Calculated properties

Compound & Symmetry & System & Method & Remark & Result & experiment \\
\hline
ThRhSb & F-43m & - & r2SCAN & - & electronic dielectric constant 17.99; frequency of the softest optical mode at the Brillouin-zone center 116 cm-1; maximum zone-center phonon frequency with LO-TO splitting 158 cm-1 & - \\
Ga2SeS & R3m, rhombohedral & two-dimensional crystal, 3 monolayers & PBE+D3(BJ) & - & cleaving energy 0.31 J m-2 & - \\
AgTe & Fm-3m & - & r2SCAN & - & volume per atom 24.7 Å³ per atom & AgTe (Pnma): volume = 25.74 Å³/atom (diffraction) \\
HfZrV2N4 & P4/mmm, tetragonal & - & PBEsol & - & formation energy from the elements -1.41 eV per atom & - \\
HfSTe & - & sheet & optB86b-vdW & - & D(E) averaged from about 0.2 eV below to about 0.2 eV above EF 0.221 states/eV per atom & - \\
GaIn2 & Fm-3m, cubic & at the lattice parameters of PtIn2 & WC & doubtful & mean magnitude of the group velocity on the Fermi surface 12.55 10⁵ m/s & - \\
CaY2C6 & I4/mmm, tetragonal & - & PBEsol & - & total magnetic moment per atom 0.00 μB per atom & - \\
KMn2O5 & P-1, triclinic & - & PBE & - & formation energy from the elements -1.60 eV per atom & - \\